orthorhombic Pd3RhO6 in Cmmm by r²SCAN → ⟨q_Bader⟩(Pd) 1.24 e, ⟨q_Bader⟩(Rh) 1.36 e, ⟨q_Bader⟩(O) -0.85 e
a-Al2O3 covered by crystalline Ti3Al by r²SCAN with HSE06 band edges (remark: a learned potential made the glass; doubtful) → Schottky barrier to the valence band 4.847 eV
LaYO3(001) [Pnma] grown on BaPdS2(110) [Cmcm] by r²SCAN+rVV10 with HSE06 band edges → hole barrier from the film into the substrate -1.24 eV, electron barrier from the substrate into the film 3.91 eV
tetragonal AlVO4 (aluminium vanadate) in I-4, conduction electrons by r²SCAN + spin-orbit coupling → maximum power factor divided by relaxation time at 300 K 20 ×10¹⁰ W/(m K² s), maximum power factor divided by relaxation time at 600 K 23 ×10¹⁰ W/(m K² s), maximum power factor divided by relaxation time at 900 K 21 ×10¹⁰ W/(m K² s)
orthorhombic FePd14Zn in Amm2 by r²SCAN → average volume per atom 15 Å³ per atom
triclinic CuSbO3F in P-1 by r²SCAN+U → energy above the ground-state hull 125 meV per atom, crystal density 5.79 g/cm^3, formation enthalpy with spin-orbit coupling -1.436 eV/atom
tetragonal SrLi2SiTe4 in I-42m, (001) in-plane biaxial strain of +2.4% by MACE-MPA-0 (machine-learned potential) → lowest q = 0 optical phonon frequency ν_opt (minus sign if imaginary) 38.23 cm-1
tetragonal Ni12PtSb3 in P4/mmm by r²SCAN + spin-orbit coupling → total spin magnetisation (μ₀M_spin) 0.11 T
monoclinic Sr2Pt5B4 in C2/m by r²SCAN → calculated bandgap energy 0.0 eV
tetragonal Fe2PtPdNi2 in P4/mmm, (110) face, 7.4-Å-thick slab by HISS → magnetic moment 1.5 μ_B/atom
hexagonal LuAl3C3 in P6_3/mmc, (10-10) face by r²SCAN → surface energy σ 2.0 J m-2
cubic Al12Si in Im-3 by r²SCAN → modulus of rigidity (G) 30.7 GPa, elastic modulus 81.6 GPa, negative ratio of transverse to axial strain 0.33, crystal density 2.71 g/cm^3, modulus of hydrostatic compression 79.5 GPa, A^U 0.01
tetragonal NaFeInF6 in P4_2nm by r²SCAN+U → energy above the ground-state hull 1 meV per atom, crystal density 4.23 g/cm^3
amorphous silicon-carbon-hydrogen (22 at.% Si, 64 at.% C and 14 at.% H, 2.324 g/cm3) by r²SCAN+rVV10 (remark: a learned potential made the glass; this method failed its lab check; its conductivities tend to be low) → κAF(600 K) 1.29 W/mK
BeTe(110) [F-43m] grown on ZnSiAs2(110) [I-42d], lattice match 3 by r²SCAN+rVV10 with dielectric-dependent hybrid r²SCAN band edges (remark: this method missed its lab check) → hole barrier from the film into the substrate -0.24 eV, electron barrier from the substrate into the film 0.71 eV
orthorhombic Sr2GaSi3 in Pmm2 by r²SCAN → gallium electric field gradient (Vzz) -0.29 ×10²¹ V/m², electric field gradient asymmetry η at the gallium nucleus 0.98, Ga quadrupolar coupling magnitude 1.21 MHz, highest-frequency Ga NQR line 0.693 MHz
GaP in P42/mnm by r²SCAN → Ga RMS displacement per axis at 0 K 0.043 Å, P RMS displacement per axis at 0 K 0.047 Å
2H-WSe2 in P63/mmc, +1.5% uniaxial strain along [11-20] by r²SCAN+D3(BJ) → lowest q = 0 optical phonon frequency ν_opt (minus sign if imaginary) 22.07 cm-1, average lattice thermal conductivity at 300 K 38.16 W/mK, 300 K lattice thermal conductivity (LTC) transverse to the c axis 55.98 W/mK, lattice contribution to the c-axis thermal conductivity at 300 K 2.530 W/mK, lattice thermal conductivity (κxx + κyy + κzz)/3 at 300 K with one isotope per element 41.07 W/mK [expt.: unstrained WSe2 (P63/mmc): thermal conductivity = 40 W/(m K) (in the basal plane, 295 K, time-domain thermoreflectance), thermal conductivity = 2.45 W/(m K) (along c, 295 K, time-domain thermoreflectance)]
rhombohedral Li4Mn3VS8 in R-3m by r²SCAN → nearest-neighbour V–S distance 2.44 Å, nearest-neighbour Mn–S distance 2.46 Å, nearest-neighbour Li–S distance 2.60 Å
AuTi5N4 in R-3m by r²SCAN → real part of the dielectric function at 633 nm -9.8, absorptive part ε2 of the complex permittivity for 633 nm light 10
monoclinic Zr5Te8 in C2/m, (001) face, Te termination above Te and 2 Zr and, on the other side, 2 Te termination above Zr by r²SCAN+rVV10 → averaged surface energy E_surf 0.74 J m-2, average of the principal surface stresses (mean of both faces, tension positive) 0.6 N/m
rock-salt europium selenide in Fm-3m by PBEsol → magnetic moment 3.5 μ_B/atom [expt.: saturation moment per atom = 3.35 μB (NaCl type, 0 K, ferromagnetic state in applied field)]
hexagonal Zr3NiRh2Zn3 in P-62m by r²SCAN → imaginary part of the dielectric constant due to interband transitions at 3 eV 14, imaginary part of the dielectric constant due to interband transitions at 5 eV 7.7
Ca5MgZn4 in P4/mmm by r²SCAN → DOS at the Fermi level 0.63 per eV per atom
orthorhombic GaB2P3 in Imm2, (100) face, 8.4-Å-thick slab by N12 (remark: doubtful: it includes the strain energy of another functional's geometry) → surface energy σ 1.1 J m-2
monoclinic MgPd6As2 in C2/m by r²SCAN → E_form -0.4 eV/atom
Ba3Pd3In8 in Immm by r²SCAN → per-atom electron population of the occupied Ba(5p) states 5.9, centroid of the occupied Ba 5p PDOS (EF = 0) -13.76 eV, per-atom electron population of the occupied Pd(4d) states 9.5, centroid of the occupied Pd 4d PDOS (EF = 0) -2.79 eV, per-atom electron population of the occupied In(5s) states 1.2, centroid of the occupied In 5s PDOS (EF = 0) -5.54 eV
orthorhombic ZrCuSi in Pnma, (210) face by RPBE → OH adsorption energy using the revised PBE functional of Hammer, Hansen and Nørskov -1.14 eV, CO adsorption energy using the revised PBE functional of Hammer, Hansen and Nørskov -1.00 eV, E_ads(OH) − E_ads(CO) (RPBE) -0.14 eV
cubic Ni2TiAl in Fm-3m by vdW-DF2 → E_form -0.6 eV/atom
MgIrCuZn in Pmmm by r²SCAN → optical absorption per unit volume of a small spherical particle in water between 400 and 700 nm 18 μm²/μm³, optical absorption per unit volume of a small spherical particle in water between 700 and 1350 nm 5.5 μm²/μm³
LiIO3 in P63 by HSE06, corrected for spin-orbit coupling → E_form -0.9 eV/atom [expt.: formation enthalpy = -120.31 kcal/mol, or -1.0434 eV/atom (298 K)]
tetragonal TmVO4 (thulium vanadate) in I4_1/amd, (100) face, 3.5-Å-thick slab by r²SCAN → E_vac − E_CBM 5.7 eV